compound & symmetry & system & theory & remark & result & observed \\
\hline
Mo6GaSi & Pm-3, no. 200 & - & r2SCAN & metallic, and in good metals electrons carry most of the heat & electronic thermal conductivity κ_e at 300 K estimated using the Wiedemann-Franz law 40 W/mK; Pugh ratio (K/G) 1.86; longitudinal wave velocity 6.80 km s⁻¹; S-wave velocity V_S 3.81 km s⁻¹; mean acoustic wave velocity 4.24 km s⁻¹; Debye temp. 514 K; κ_ph,min 1.3 W/mK & - \\
C5H9NS2 & P-1 & - & r²SCAN+rVV10 & - & minimum H–N interatomic distance 1.03 Å; minimum C–H interatomic distance 1.09 Å; minimum C–N interatomic distance 1.33 Å; minimum C–S interatomic distance 1.67 Å & - \\
Sn2ZnO3 & P2_1/m, no. 11 & - & rev-vdW-DF2 & - & V/N 18 Å³/atom & - \\
rock salt CdS & Fm-3m, no. 225 & - & PBEsol & - & V/N 20 Å³/atom & CdS (F-43m): volume 24.81 Å³/atom (diffraction) \\
Cu2ZnGeTeS3 & Cm, no. 8 & point defect Rh_Cu & r²SCAN, against HSE06's band edges & - & donor CTL below the CB minimum 0.64 eV; depth of the defect's deepest level from the nearer band edge 0.49 eV; defect PL peak position 0.51 eV & - \\
α-UO3 & P-3m1, no. 164 & - & r²SCAN+rVV10 & - & V/N 13 Å³/atom & UO3 (Pm-3m): volume 18.06 Å³/atom (diffraction) \\
Co2Al5 & P6_3/mmc, no. 194 & - & OFR2 & - & magnetic moment per atom 0.0 μ_B/atom & - \\
Y3Co2Ge3 & Cmcm & - & r2SCAN & - & compression modulus 98 GPa & - \\
I-42d ZnSnSb2 (110) on top of P-4m2 HgCdTe2 (112) [zincblende (110)], coincidence cell 4 & - & - & r²SCAN+rVV10 with dielectric-dependent hybrid r²SCAN band edges & not checked against measurements & valence band step from HgCdTe2 to ZnSnSb2 0.47 eV; conduction band step from HgCdTe2 to ZnSnSb2 0.29 eV & - \\
ε-InSe & P-6m2, no. 187 & - & HSE06+D3(BJ) & - & calculated largest E_g near the Fermi energy 1.169 eV; calculated E_gap (HOMO-LUMO) 1.169 eV & band gap 1.31 eV (4 K, near-band-edge photoluminescence peak) \\
YGa2 & P6/mmm, no. 191 & (10-10) surface, outermost layer Ga, subsurface Y & r2SCAN & - & half the trace of the surface stress tensor (tensile positive) 2.9 N/m & - \\
Tl2CuRhF6 & Fm-3m & - & r2SCAN & - & average Bader volume per Tl atom 24.5 Å3; average Bader volume per Cu atom 10.1 Å3; average Bader volume per Rh atom 12.4 Å3; average Bader volume per F atom 12.2 Å3 & - \\
Cs2K2OI2 & I4/mmm, no. 139 & - & r2SCAN & - & magnetic moment per atom 0.0 μ_B/atom & - \\
Pt3Zn & I4/mmm & - & r²SCAN-L & - & near-Fermi-level density of states (DOS, window half-width ≈ 0.2 eV) 1.173 states/eV per atom; ⟨v_F⟩ 2.553 10⁵ m/s & - \\
Ti6Bi2As & P-62m & (10-10) surface, ending in Ti over Bi & r2SCAN & - & E_vac − E_F 3.9 eV & - \\
ordered Zr0.75Ti0.25N & I4/mmm, no. 139 & - & r2SCAN & - & magnetic moment per atom 0.0 μ_B/atom & - \\
Hf2Rh5As & Pbam & - & r2SCAN & - & worst-axis ρ_0λ 408 ×10⁻¹⁶ Ω m² & - \\
Rb4SiO4 & C2/c, no. 15 & - & r2SCAN & - & electric field gradient V_zz at Si 0.50 ×10²¹ V/m²; electric field gradient asymmetry η at the silicon nucleus 0.03 & - \\
Fe6GaGe & P4/mmm, no. 123 & - & r2SCAN & - & interband ε_2 at 0.5 eV 55; interband ε_2 at 0.75 eV 37; interband ε_2 at 1 eV 42; interband ε_2 at 1.25 eV 37; interband ε_2 at 1.5 eV 32; interband ε_2 at 2 eV 27 & - \\
HfGeS4 & Cmc2_1, no. 36 & at T = 300 K & r²SCAN+rVV10 & - & median heat-carrier MFP 59 nm; median group velocity of heat-carrying phonons 2.3 km s⁻¹; κ-weighted median phonon relaxation time 24 ps & - \\
MoRu & C2 & (100) surface, 3.5 Å film & PET-OMat-S (machine-learned potential) & - & surface energy σ 2.6 J m-2 & - \\
MgZn2S2Se & P3m1, no. 156 & - & PET-MAD-S 1.6 (machine-learned potential) & - & frequency of the lowest Γ-point optical mode (negative values denote imaginary frequencies) 58.29 cm^-1 & - \\
CaLaCuSe3 & Cmcm, no. 63 & - & HSE06 & - & calculated minimum direct band gap 2.17 eV; calculated fundamental gap including spin–orbit effects 1.83 eV & - \\
V2F5 & C2/c, no. 15 & - & r2SCAN & - & crystal density 3.76 g/cm^3; energy above the lowest-energy combination of other phases 42 meV per atom; E_coh per atom 5.10 eV/atom & - \\
(C3H6O)(Br2) & C2/c, no. 15 & - & r²SCAN+rVV10 & - & electron effective mass m* 2.10 m₀ & - \\
W3Mn20C6 & R-3m, no. 166 & - & r2SCAN & - & magnetic moment per atom 0.0 μ_B/atom & - \\
BaBiSbSe2 & Cm, no. 8 & - & r2SCAN & - & magnetic moment per atom 0.0 μ_B/atom & - \\
Al2PI3 & I-42d, no. 122 & - & r2SCAN & - & V/N 33 Å³/atom & - \\
Ti2V3Cr & R-3m & - & r²SCAN+SOC & - & spin magnetization μ₀M 0.27 T & - \\
LiLaGe2 & Pnma, no. 62 & - & r2SCAN & - & unscreened plasma energy of the conduction electrons 2.04 eV; smallest principal value of unscreened ħω_p 1.57 eV; lowest volume plasmon energy E_p 13.77 eV; solar absorptance of an opaque sample 54 %; visible light transmittance of a 10 nm film 26 %; hyperbolic window width 0.00 eV & - \\
Rh2MnSb & I4/mmm & - & r2SCAN & - & V/N 15 Å³/atom & - \\
Y3GaN & Pm-3m, no. 221 & (111) surface, outermost layer N, subsurface Y3Ga and, on the other side, outermost layer Y3Ga, subsurface N & r2SCAN & - & average surface energy of the two slab faces 1.55 J m-2; mean tensile surface stress averaged over in-plane directions 0.5 N/m & - \\